Calculated properties

crystal  symmetry  functional  result  experiment
cubic MnTa  Pm-3m  r2SCAN  directionally averaged linear coefficient of thermal expansion (CTE) at 300 K 5.113 ppm/K; Grüneisen constant γ at 300 K 1.442; heat capacity at 300 K under constant pressure 46.30 J/(mol K); S_298.15 56.28 J/(mol K)  -
hexagonal WV5N6  P-62m  PBEsol  directionally averaged linear coefficient of thermal expansion (CTE) at 300 K 4.355 ppm/K; Grüneisen constant γ at 300 K 1.500; heat capacity at 300 K under constant pressure 201.5 J/(mol K); S_298.15 135.8 J/(mol K)  -
CaCd3F8  Pm-3m  r2SCAN  directionally averaged linear coefficient of thermal expansion (CTE) at 300 K 15.93 ppm/K; Grüneisen constant γ at 300 K 1.868; heat capacity at 300 K under constant pressure 272.5 J/(mol K); S_298.15 307.7 J/(mol K)  -
thortveitite-type YPS (Y2Si2O7)  -  r2SCAN  directionally averaged linear coefficient of thermal expansion (CTE) at 300 K 1.267 ppm/K; Grüneisen constant γ at 300 K 0.255; heat capacity at 300 K under constant pressure 187.7 J/(mol K); S_298.15 181.5 J/(mol K)  linear thermal expansion coefficient = 4 10⁻⁶/K (powder, 293.15 to 1473.15 K, high-temperature X-ray diffraction)
tetragonal bismuth oxyselenide (Bi2O2Se)  I4/mmm  PBEsol  directionally averaged linear coefficient of thermal expansion (CTE) at 300 K 18.22 ppm/K; Grüneisen constant γ at 300 K 2.292; heat capacity at 300 K under constant pressure 116.50 J/(mol K); S_298.15 172.15 J/(mol K)  linear thermal expansion coefficient = 28.2 10⁻⁶/K (along c, 298 to 398 K, X-ray diffraction), standard entropy = 180 J/(mol K) (at 298 K, from decomposition pressures)
defect chalcopyrite mercury indium selenide (HgIn2Se4)  -  PET-OMAD-S (machine-learned potential)  directionally averaged linear coefficient of thermal expansion (CTE) at 300 K 8.633 ppm/K; Grüneisen constant γ at 300 K 0.517; heat capacity at 300 K under constant pressure 169.05 J/(mol K); S_298.15 305.55 J/(mol K)  -
cubic MoNb  Pm-3m  PBEsol  directionally averaged linear coefficient of thermal expansion (CTE) at 300 K 5.529 ppm/K; Grüneisen constant γ at 300 K 1.618; heat capacity at 300 K under constant pressure 47.56 J/(mol K); S_298.15 58.32 J/(mol K)  -
cubic AlLu  Pm-3m  r2SCAN  directionally averaged linear coefficient of thermal expansion (CTE) at 300 K 12.84 ppm/K; Grüneisen constant γ at 300 K 1.514; heat capacity at 300 K under constant pressure 48.16 J/(mol K); S_298.15 71.96 J/(mol K)  -
YScV2O8  I-4m2  PET-OMAD-S (machine-learned potential)  directionally averaged linear coefficient of thermal expansion (CTE) at 300 K 5.693 ppm/K; basal-plane linear expansion coefficient α⊥ at 300 K 2.792 ppm/K; linear thermal expansivity along c at 300 K 11.49 ppm/K; Grüneisen constant γ at 300 K 0.954; heat capacity at 300 K under constant pressure 224.4 J/(mol K); S_298.15 230.8 J/(mol K)  -
cubic Pt3NiTi4Ge4  P-43m  PBEsol  directionally averaged linear coefficient of thermal expansion (CTE) at 300 K 7.268 ppm/K; Grüneisen constant γ at 300 K 1.570; heat capacity at 300 K under constant pressure 278.5 J/(mol K); S_298.15 351.2 J/(mol K)  -
SiGeC2  P-4m2  PET-OMAD-S (machine-learned potential)  directionally averaged linear coefficient of thermal expansion (CTE) at 300 K 2.987 ppm/K; Grüneisen constant γ at 300 K 0.772; heat capacity at 300 K under constant pressure 60.80 J/(mol K); S_298.15 46.44 J/(mol K)  -
rock-salt lanthanum monophosphide (LaP)  Fm-3m  PBEsol  directionally averaged linear coefficient of thermal expansion (CTE) at 300 K 9.127 ppm/K; Grüneisen constant γ at 300 K 1.456; heat capacity at 300 K under constant pressure 47.80 J/(mol K); S_298.15 66.50 J/(mol K)  heat capacity = 44.36 J/(mol K) (single crystal, 300 K, relaxation calorimetry)